Computed values

Eu2Mn2S3I2 (P-3m1)
functional: PBE
mass density: 5.16 g/cm3
cohesive energy Ec: 3.81 eV per atom
DOS at the Fermi level: 0.326 per eV per atom

C15 ZrMo2 (Fd-3m)
functional: PBEsol
cell volume per atom: 17.8 A^3/atom
measured: volume 18.15 Å³/atom (diffraction)

GaB2N2P (I-4m2)
functional: PBEsol
formation enthalpy: -0.40 eV per atom

Rh2Ga (I4/mmm)
functional: PBE
mass density: 10.82 g/cm3
ΔE vs. competing phases: 76 meV/atom
cohesive energy Ec: 5.06 eV per atom
DOS at the Fermi level: 1.38 per eV per atom

face-centered cubic rhenium
functional: SevenNet-l3i5 (machine-learned potential)
bulk elastic modulus: 368 GPa
measured: Re (hcp, P63/mmc): bulk modulus 360 GPa

Ni7Pt2Al7 (R-3m)
functional: PBE
formation enthalpy: -0.63 eV per atom

BaCrF4 (Cmc2_1)
functional: r²SCAN+U
largest atom-resolved magnetic moment: 3.07 Bohr magnetons
magnetisation μ0M: 0.00 T
ferromagnetic stabilization energy relative to the lowest competing magnetic order: -12 meV per magnetic atom

AcPd2 (I4/mmm)
functional: r2SCAN
formation enthalpy: -0.82 eV per atom

HgSi2O4 (Imma)
functional: PBE
cell volume per atom: 16.8 A^3/atom

Na2GeO3 (Cmc21)
functional: PBE
mass density: 3.19 g/cm3
ΔE vs. competing phases: -61 meV/atom
cohesive energy Ec: 4.32 eV per atom
measured: density 3.31 g/cm³ (295 K)

HfGeH (Cmcm)
functional: r2SCAN
formation enthalpy: -0.31 eV per atom

TaNbSe8 (P422), (100) surface, 11.8 Å film
functional: r2SCAN
E_vac − EF: 5.43 eV

MgAuIn (Pnma)
functional: r2SCAN
flat-surface solar absorptance: 28 %
LSPR quality factor −ε′/ε″ (λ = 633 nm): 0.29
optical reflectance for 633 nm light: 63 %
visible light transmission (VLT) at 10 nm film thickness: 16 %
633 nm reflectivity contrast between light polarizations: 3 points

LaTiTaO6 (Pna21)
functional: r2SCAN
mass density: 6.80 g/cm3
ΔE vs. competing phases: -20 meV/atom
cohesive energy Ec: 7.21 eV per atom

α-Ga2O3 (R-3c), (0001) surface, 6.7 Å film
functional: PET-OMAD-S (machine-learned potential)
surface formation energy: 1.01 J m⁻²

PbGe2Se3 (Cmc2_1)
functional: r²SCAN+rVV10
cell volume per atom: 25.3 A^3/atom

CaPtSi (I4_1md)
functional: r2SCAN
mass density: 7.03 g/cm3
ΔE vs. competing phases: 20 meV/atom
cohesive energy Ec: 5.19 eV per atom
DOS at the Fermi level: 0.41 per eV per atom

Mn2Ge2P (P-4c2)
functional: PBE
mass density: 7.13 g/cm3
ΔE vs. competing phases: 144 meV/atom
cohesive energy Ec: 3.92 eV per atom
DOS at the Fermi level: 0.60 per eV per atom

rock-salt neptunium(II) oxide (Fm-3m)
functional: r2SCAN
mass density: 14.31 g/cm3
ΔE vs. competing phases: 88 meV/atom
cohesive energy Ec: 6.35 eV per atom
DOS at the Fermi level: 0.28 per eV per atom

CaOs2Si2 (I4/mmm)
functional: r²SCAN+rVV10
cell volume per atom: 16.8 A^3/atom

Cs2FeCrS4 (Imm2)
functional: r2SCAN
formation enthalpy: -1.01 eV per atom

alpha-manganese sulphate
functional: PBE
total magnetic moment per atom: 0.00 μB/atom

CaBe2Ge2-type LaPt2Ge2
functional: r2SCAN
mass density: 11.50 g/cm3
cohesive energy Ec: 5.64 eV per atom
DOS at the Fermi level: 0.531 per eV per atom

Li2AuCl (R-3m)
functional: HSE06
calculated minimum vertical gap between the valence and conduction bands: 0.78 eV

Ti2HfC3 (I4/mmm)
functional: PET-MAD-S 1.6 (machine-learned potential)
lowest optical-branch frequency at the BZ center (negative for an imaginary mode): 164.6 cm⁻¹

L21 ZrNi2Al
functional: EAM (force field)
cell volume per atom: 14.8 A^3/atom

SrMg2N2 (P-3m1), +1.6% biaxial strain in the (0001) plane
functional: PBEsol
reciprocal of the direction-averaged inverse hole effective mass: 0.413 m_e
isotropic shear modulus μ (Hill approximation): 70.91 GPa
VRH Young's modulus: 168.3 GPa
C11: 178.1 GPa
C12: 39.67 GPa

NaAgTe (Pnma)
functional: r²SCAN+rVV10
mass density: 5.80 g/cm3
ΔE vs. competing phases: -44 meV/atom
cohesive energy Ec: 2.90 eV per atom

ZnGe4S5 (P3m1)
functional: r²SCAN+rVV10, without spin-orbit coupling
electron band mass: 0.40 m_e

Sr3TeS2 (P-3m1)
functional: r2SCAN
electronic contribution to the dielectric constant from r2SCAN: 4.73

2H-carborundum (P6_3mc)
functional: PBEsol
lattice parameter along the a axis: 3.076 angstrom
c lattice constant: 5.048 angstrom
mass density: 3.220 g/cm3
mean nearest-neighbor separation: 1.883 angstrom
minimum first-shell distance around Si: 1.883 angstrom
maximum first-shell Si–neighbour separation r_max: 1.897 angstrom
measured: a = 3.076, c = 5.058 Å (2H), density 3.2 g/cm³ (2H wurtzite, single crystal, X-ray density, X-ray diffraction)

Rb2Fe3ZnF12 (C2/m)
functional: r2SCAN
total magnetic moment per atom: 0.24 μB/atom